Calculated properties

Cs1 Dy1 I6 Pb1 in P312, no. 149 by r²SCAN+rVV10 shifted to the HSE06 gap -> ordinary refractive index at 589 nm 2.13, refractive index at 589 nm for light polarized along c 2.07
Au1 La2 Pd1 in P2$_{1}$/m, no. 11 by r2SCAN meta-GGA -> interband contribution to ε$_{2}$ at 3 eV 9.0, interband contribution to ε$_{2}$ at 5 eV 5.4
Lu2Te3 in Fddd by r2SCAN meta-GGA -> electron density-of-states effective mass 0.90 m_e, hole density-of-states effective mass 0.86 m_e, minimum energy separation to the next conduction band for states near the CBM 0.00 eV, smallest principal value of the conduction-band effective mass tensor 0.32 m_e, maximum directional electron effective mass 0.36 m_e, energy separation between the CBM and the opposite-spin conduction band edge 0.00 eV
orthorhombic C5H9DyN2O8 in C222_1 by r²SCAN+rVV10 -> nitrogen electric field gradient (V$_{zz}$) -5.05 ×10²¹ V/m², N-site field-gradient asymmetry parameter 0.48, magnitude of the N quadrupole coupling constant 2.49 MHz, position of the highest-frequency peak in the nitrogen NQR spectrum 2.17 MHz
Na2Co2TeO6 in C2/m by r²SCAN+U -> largest magnetic moment from the spin density integrated over an atomic sphere 2.61 Bohr magnetons; vs experimental value: ordered moment 1.83 μB (for Co, 1.6 K, neutron powder diffraction)
RbCuCl$_{3}$ (rubidium copper trichloride) in I4/mmm, no. 139 by MACE-MPA-0 (machine-learned potential) (remark: without LO-TO splitting) -> highest optical phonon frequency at Γ 329 cm^-1
Ba1 Mn1 O2 in I$\bar{4}$2d, no. 122 by r2SCAN meta-GGA -> largest altermagnetic splitting between spin-up and spin-down bands 0.04 eV, energy by which the lowest altermagnetic ordering is favored over its best non-AM competitor 18.4 meV per magnetic atom
In1 Lu1 O3 in Pba2, no. 32, without spin polarization by HSE06 hybrid DFT -> volume 14 A^3/atom
NiAs-type CuSn by r2SCAN meta-GGA -> slope of ω(P) for the highest-energy phonon 5.9 cm-1/GPa, mode gamma of the highest-energy phonon 2.32, minimum Grüneisen coefficient of vibrational modes with wavenumbers of at least 50 cm-1 2.1, elastic bulk modulus 90 GPa
F11 Np2 U1 in Ibam, no. 72 by r²SCAN+U -> net spin moment 0.6 μB per atom
N7 Sc1 Si4 Sr1 in P6$_{3}$mc, no. 186 by r2SCAN meta-GGA -> ε(0) 14
Ca2 Hf1 S4 in Cmmm, no. 65 by r2SCAN meta-GGA -> maximum phonon frequency 347 cm^-1, highest Γ-point LO phonon wavenumber 347 cm^-1, centroid of the phonon DOS 206 cm^-1, Debye temperature from the mean lattice vibrational frequency 395 K, largest gap in the phonon spectrum 0 cm^-1, ZPVE 38.2 meV per atom
ZrAg/c-BN(110) metal-semiconductor junction by r²SCAN with HSE06 band edges (remark: this method failed its lab check) -> n-type Schottky barrier height 3.13 eV, p-type Schottky barrier height 2.65 eV
BaEu2ZnO5 in Pnma by r2SCAN meta-GGA -> E$_{f}$ -2.8 eV atom⁻¹
Au4 Ca2 Ge1 Zn3 in P$\bar{4}$m2, no. 115 by r2SCAN meta-GGA -> Ca 3d PDOS at E$_{F}$ (states/eV/Ca atom) 0.45, Au 5d PDOS at E$_{F}$ (states/eV/Au atom) 0.068, Zn 3d PDOS at E$_{F}$ (states/eV/Zn atom) 0.007, Ge 4s PDOS at E$_{F}$ (states/eV/Ge atom) 0.043, Ge 4p PDOS at E$_{F}$ (states/eV/Ge atom) 0.47
Ru4SiGe in Pmc21, 1 + 1 superlattice by MACE-MPA-0 (machine-learned potential) -> E$_{f}$ -0.2 eV atom⁻¹
LiEuF4 in I41/a by r2SCAN meta-GGA -> volume 12 A^3/atom
MnCo4Al5 in P4/mmm by r2SCAN meta-GGA -> volume 12 A^3/atom
Au6 Ca2 Ge3 in P$\bar{6}$2m, no. 189 by r2SCAN meta-GGA -> interband contribution to ε$_{2}$ at 0.5 eV 49, interband contribution to ε$_{2}$ at 0.75 eV 41, interband contribution to ε$_{2}$ at 1 eV 46, interband contribution to ε$_{2}$ at 1.25 eV 30, interband contribution to ε$_{2}$ at 1.5 eV 22, interband contribution to ε$_{2}$ at 2 eV 20
Pd2 Ta1 in Immm, no. 71, (1 0 0)-oriented surface, 4.3 Å thick film by r²SCAN+SOC -> electronic density of states near the Fermi level (within about 0.2 eV) 0.859 states/eV per atom
SrSiF$_{6}$ (strontium hexafluorosilicate) in R$\bar{3}$, no. 148 by r2SCAN meta-GGA -> electron eff. mass (ab plane) 0.56 m_e, effective electron mass in the c direction 0.55 m_e
Ba1 Nb1 O6 Sb1 in P$\bar{3}$1c, no. 163, Cr$_{Nb}$ by r²SCAN with HSE06 band edges -> luminescence band width at room temperature for capture of a hole by the defect with charge -1 0.61 eV
CoTe (cobalt(II) telluride) in P6$_{3}$/mmc, no. 194 by r²SCAN with spin–orbit coupling -> m$_{L}$(Co) with spins along the a direction 0.098 Bohr magnetons, Co orbital magnetic moment (spin quantization axis along [120]) 0.082 Bohr magnetons
LaZnSi2 in I41/amd by r2SCAN meta-GGA -> CIE 1976 lightness 80, a* coordinate in CIELAB color space 3, b* coordinate in CIELAB colour space 3, colour coordinate C* (CIELAB) 4